How well do first-principles methods describe In (I4/mmm)?

Grüneisen parameter at 300 K: measured: 2.35 (tetragonal, 293 K); 2.24 (at normal volume (V/V0 = 1)); 2.42 (adiabatic decompression) | calculated: PBEsol 2.478
Thermal expansion at 300 K: measured: 33 10⁻⁶/K (tetragonal, mean value) | calculated: PBEsol 30.26 10⁻⁶/K
Young's modulus: measured: 10.6 GPa (tetragonal (tI2), 298 K) | calculated: MS2 24.9 GPa; vdW-DF-cx 24 GPa; optB86b-vdW 22 GPa; revPBE 11.9 GPa; PBE 10.17 GPa; rev-vdW-DF2 19.9 GPa; rVV10 7.37 GPa; vdW-DF3-opt2 20.8 GPa; PBE+D3(BJ) 12.91 GPa; RPBE 11.7 GPa; AM05 24.8 GPa; PBEsol 13.18 GPa; LDA 21.8 GPa; r²SCAN 16.4 GPa
Entropy at 300 K: measured: 58 J/(mol K) (standard entropy, 298 K); 57.82 J/(mol K) (standard entropy, 298.15 K); 58.07 J/(mol K) (standard entropy, A6 (tetragonal), 298 K); 57.85 J/(mol K) (standard entropy, 298 K) | calculated: PBEsol 57.7 J/(K mol In)
Cohesive energy: measured: 2.52 eV per atom (tetragonal); 238.1 kJ/mol, or 2.468 eV per atom (enthalpy of atomisation at 298 K) | calculated: PBE 2.31 eV/atom; r2SCAN+rVV10 2.65 eV/atom; r²SCAN 2.4 eV/atom
Band gap: measured: 0 eV (a metal, no gap) | calculated: PBE+D3(BJ)+SOC 0.00 eV; vdW-DF-C09 0.00 eV; r2SCAN+D4 0.00 eV; PBE+SOC 0.00 eV; r2SCAN+rVV10 0.00 eV; PBE 0.00 eV; PBEsol 0.00 eV; HSE06 0.00 eV; LDA 0.00 eV; HISS 0.00 eV; r²SCAN 0.00 eV; vdW-DF-cx 0.00 eV; RPBE 0.00 eV; SCAN 0.00 eV
Heat capacity at 300 K: measured: 26.9 J/(mol K) (heat capacity, 300 K); 26.8 J/(mol K) (heat capacity, 300 K, labelled as constant-volume specific heat); 26.74 J/(mol K) (heat capacity, A6 (tetragonal), 298 K); 26.7 J/(mol K) (heat capacity, 298.15 K, evaluated compilation) | calculated: PBEsol 26.72 J/(K mol In)
C44: measured: 6.51 GPa (single crystal, 300 K) | calculated: optB86b-vdW 5.2 GPa; LDA 10.77 GPa; rev-vdW-DF2 4.4 GPa; MS2 7 GPa; AM05 7.3 GPa; PBE 9.42 GPa; PET-OMat-S (machine-learned potential) 22.05 GPa; PBEsol 12.32 GPa; vdW-DF-cx 6.9 GPa; r²SCAN 6.45 GPa; SCAN 0.7 GPa; RPBE 4.9 GPa; PBE+D3 10.24 GPa; optB88-vdW 4.3 GPa
Bulk modulus: measured: 42 GPa; 41.1 GPa (300 K); 41.9 GPa | calculated: r²SCAN 41.7 GPa; optB86b-vdW 39.6 GPa; vdW-DF2 19.8 GPa; optB88-vdW 30.92 GPa; r2SCAN, Reuss's bound at 300 K 36 GPa; AM05 43.6 GPa; PBE+D3 39.02 GPa; LDA 48.5 GPa; revTPSS 47.2 GPa; SCAN 41.3 GPa; PBEsol 44.58 GPa; rev-vdW-DF2 37.7 GPa; RPA, on the r2SCAN structure 44.3 GPa; PBE 35.35 GPa
Shear modulus: measured: 3.68 GPa (A6); 3.6 GPa; 3.8 GPa (tetragonal); 3.63 GPa (A6 (tetragonal)) | calculated: WC 3.19 GPa; optB86b-vdW 7.8 GPa; LDA 7.62 GPa; PBE 3.5 GPa; r²SCAN 5.72 GPa; vdW-DF-cx 8.54 GPa; vdW-DF2 2.35 GPa; BEEF-vdW 2.97 GPa; vdW-DF3-opt2 7.37 GPa; rVV10 2.52 GPa; PBEsol 4.54 GPa; revPBE 4.12 GPa; RPBE 4.08 GPa; PBE+D3 4.6 GPa